Formula  Space group  System  Method  V/N [Å^3/atom]  lab value
insoluble anhydrite (CaSO4)  -  -  r²SCAN  12.7  volume 12.72 Å³/atom (diffraction)
Ca11La7Os2 intermetallic  No. 38  -  r²SCAN  39.9  -
B2 W0.5Mo0.5  -  -  optB88-vdW  16.0  -
hcp Y  -  -0.75% biaxial strain in the (11-20) plane  MEAM (force field)  32.9  unstrained Y (P63/mmc): volume 33.01 Å³/atom (diffraction)
yttrium nickel silicide YNiSi  No. 62  -  GGA-PBEsol  16.5  -
Sc4Mg2NiSi3  Amm2  -  r²SCAN  18.4  -
ZnSiN2  No. 160  -0.75% biaxial strain in the (0001) plane  PBE+D3(BJ)  10.4  -
RaNa2SiO4  No. 121  -  GGA-PBEsol  14.5  -